{"formula": "tetragonal TeCl4F2", "sg": "No. 87", "xc": "r2SCAN+D4", "E_f [eV/atom]": -1.11}
{"formula": "tetragonal Sc2BGe2", "sg": "No. 139", "xc": "r²SCAN", "mass density [g cm⁻³]": 4.243, "average nearest-neighbor distance [angstrom]": 2.234, "lattice constant a [angstrom]": 3.866, "unit-cell parameter c [angstrom]": 12.88, "average distance from the Ge site to its first coordination shell [angstrom]": 1.941}
{"formula": "orthorhombic Na2VO2N", "sg": "No. 20", "xc": "r2SCAN+rVV10", "atomic volume [Å³/atom]": 14.0}
{"formula": "tetragonal Li2CoH4 (lithium cobalt hydride)", "sg": "No. 139", "xc": "PBEsol with the coupling to phonons", "linear specific heat coefficient [mJ/(mol K²)]": 1.61}
{"formula": "orthorhombic BaAc2PtO5 (barium actinium platinum oxide)", "sg": "No. 62", "xc": "r²SCAN", "mass density [g cm⁻³]": 8.71, "energy relative to competing phases [meV atom⁻¹]": 37, "cohesive energy per atom [eV/atom]": 6.02}
{"formula": "wurtzite ZnO", "sg": "P63mc", "case": "-0.8% biaxial strain in the (0001) plane", "xc": "GGA-PBE", "atomic volume [Å³/atom]": 12.2, "measured": "unstrained ZnO (P63mc): volume = 11.90 Å³/atom (293 K, diffraction)"}
{"formula": "Zn4MnN4F", "sg": "I-4", "xc": "r2SCAN+rVV10", "energy relative to competing phases [meV atom⁻¹]": -5}
{"formula": "tetragonal PbThF6 (lead thorium fluoride)", "sg": "No. 141", "xc": "HSE", "calculated band gap [eV]": 6.60}
{"formula": "ThCr2Si2-type LaCo2P2", "xc": "r²SCAN", "E_f [eV/atom]": -1.01}
{"formula": "hexagonal Ba2AgAuP2 (barium silver gold phosphide)", "sg": "No. 187", "xc": "HSE", "calculated direct band gap [eV]": 0.12}
{"formula": "triclinic Ag3Mo2O8 (silver molybdenum oxide)", "sg": "No. 2", "xc": "r²SCAN", "mass density [g cm⁻³]": 6.17, "cohesive energy per atom [eV/atom]": 4.64}
{"formula": "Bi2Te3", "case": "sheet, two layers, turned 180°, Te over Bi", "xc": "r2SCAN+D3(BJ)", "remark": "doubtful", "IP [eV]": 5.16}
{"formula": "SnPtS2Se2", "sg": "Pm", "case": "sheet, 3 layers", "xc": "PBE+D3(BJ)", "energy of cleavage [J/m²]": 0.49}
{"formula": "tetragonal Hf2Li intermetallic", "sg": "No. 139", "xc": "GGA-PBEsol", "Θ_D (elastic) [K]": 213.5}
{"formula": "ordered InSe0.5S0.5", "case": "two-dimensional (2D) nanosheet, two layers, turned 180°, Se over In", "xc": "PET-OMAD-S+D3(BJ) (machine-learned potential)", "interlayer binding energy E_b of the two sheets [J/m²]": 0.460}
{"formula": "hcp scandium", "xc": "PET-OMAD-S (machine-learned potential)", "atomic volume [Å³/atom]": 23.6, "measured": "volume = 24.97 Å³/atom (diffraction)"}
{"formula": "trigonal In3Ga3P5As", "sg": "No. 156", "case": "neutral As_{Ga} (site 1 of 3), 36-atom cell, from the pure elements", "xc": "PET-OMAD-S+D3(BJ) (machine-learned potential)", "energy of formation [eV]": 1.97}
{"formula": "NbRe2", "sg": "P-3m1", "xc": "GGA-PBE", "remark": "doubtful", "Fermi-surface average of v_F [10⁵ m/s]": 6.336}
{"formula": "orthorhombic LiMg2Pt3Sb3 (lithium magnesium platinum antimonide)", "sg": "No. 44", "xc": "r²SCAN", "magnetic moment [μ_B/atom]": 0.00}
{"formula": "CsAuS", "sg": "Cmcm", "xc": "vdW-DF-cx", "calculated band gap [eV]": 1.82}
{"formula": "T2-MgAl2C2", "sg": "No. 164", "case": "at 2 GPa", "xc": "GGA-PBE", "average electron effective mass [m0]": 0.36}
{"formula": "trigonal rubidium hexafluorozirconate", "sg": "No. 164", "xc": "PBE0", "E_f [eV/atom]": -3.56}
{"formula": "Mn3Ni2Si", "sg": "Fd-3m", "xc": "r²SCAN", "remark": "the magnetic order is undecided", "maximum atomic magnetic moment μ_max [μB]": 3.75, "μ_0M_s [T]": 0.65, "absolute spin polarisation at the Fermi level [%]": 15, "energy gain of the FM state over the most stable alternative spin configuration [meV per magnetic atom]": -1}
{"formula": "monoclinic Ti2Si2O7", "sg": "No. 12", "xc": "r²SCAN", "E_f [eV/atom]": -3.04}
{"formula": "tetragonal lanthanum disilicide", "sg": "No. 139", "xc": "GGA-PBEsol", "softest optical mode frequency at q = 0 (negative if unstable) [cm⁻¹]": 184.0}
{"formula": "tetragonal BaSrCu4As4 (barium strontium copper arsenide)", "sg": "No. 99", "xc": "r²SCAN", "solar absorptance α_s (flat surface) [%]": 50, "plasmonic quality factor −ε_1/ε_2 at 800 nm": 0.55, "optical reflectivity at a wavelength of 800 nm [%]": 50, "luminous transmittance in daylight (10 nm film) [%]": 55, "reflectance difference between polarizations at 800 nm [points]": 46}
{"formula": "monoclinic CaNbO2F3", "sg": "No. 9", "xc": "HSE", "calculated direct band gap [eV]": 5.31}
{"formula": "tetragonal titanium dioxide", "sg": "No. 139", "xc": "r²SCAN", "mass density [g cm⁻³]": 3.73, "energy relative to competing phases [meV atom⁻¹]": 44, "cohesive energy per atom [eV/atom]": 6.73, "measured": "TiO2 (rutile, P42/mnm): density = 4.26 g/cm³ (white pigment), cohesive energy = 6.6 eV per atom"}
{"formula": "tetragonal BaAg2S2 (barium silver sulfide)", "sg": "No. 141", "xc": "an optimally tuned hybrid (PBE-based)", "tuned short-range exact-exchange mixing parameter [%]": 30.4, "Wannier function spread (tuning orbital) [Å²]": 2.49}
{"formula": "orthorhombic K2CuSb (potassium copper antimonide)", "sg": "No. 63", "xc": "r2SCAN+rVV10", "lowest optical phonon frequency at Γ [cm⁻¹]": -15, "highest zone-centre vibrational frequency including the LO shift [cm⁻¹]": 253}
{"formula": "MgAl2Se4 spinel", "xc": "GGA-PBEsol", "C44 [GPa]": 43.80, "Poisson's ratio (Voigt–Reuss–Hill average)": 0.321, "longitudinal wave velocity of the polycrystalline aggregate [km/s]": 4.967, "aggregate shear-wave velocity V_S [km/s]": 2.549, "Θ_D (elastic) [K]": 302.9}
{"formula": "orthorhombic FeSiN2", "sg": "No. 33", "xc": "a study of an altermagnet's splitting in HSE06 (with r2SCAN's k-mesh correction)", "remark": "from a coarse k-mesh", "HSE06-calculated average altermagnetic (AM) splitting of opposite-spin bands [eV]": 0.016}